monoclinic CsTlPuTe₃ (cesium thallium plutonium telluride) in #11; r2SCAN+rVV10; energy of formation: -1.01 eV per atom
trigonal NaFeMoO₅ (sodium iron molybdenum oxide) in #156; r2SCAN+U; energy of formation: -1.90 eV per atom
trigonal Fe-Mn compound Fe₂Mn in #164; r2SCAN (remark: doubtful); energy of formation: 0.11 eV per atom
Zr2Ga in I4/mcm; PET-MAD-S 1.6 (machine-learned potential); energy of formation: -0.56 eV per atom [observed: formation enthalpy = -160.2 kJ/mol (powder, high-temperature direct synthesis calorimetry)]
monoclinic Y₂W₂O₇ (yttrium tungsten oxide) in #12; r2SCAN+U; energy of formation: -2.94 eV per atom
Li8TlPb2BiO12 in C2; r2SCAN; energy of formation: -1.55 eV per atom
monoclinic Ca-Zn-Ga compound Ca₃Zn₃Ga in #12; r2SCAN; energy of formation: -0.34 eV per atom
triclinic C₈H₈N₂Na₂O₁₄U in #2; r2SCAN+U; energy of formation: -1.26 eV per atom
CuAu6Ga2 in C2/m; r2SCAN; energy of formation: -0.08 eV per atom
tetragonal Rb-Ag-Sn-Bi compound RbAgSnBi₂ in #119; r2SCAN; energy of formation: -0.15 eV per atom
monoclinic Sn₂VO₆ (tin vanadium oxide) in #14; r2SCAN+U+rVV10; energy of formation: -2.13 eV per atom
monoclinic Zn₂Pd₃O₈ (zinc palladium oxide) in #12; r2SCAN+U; energy of formation: -0.92 eV per atom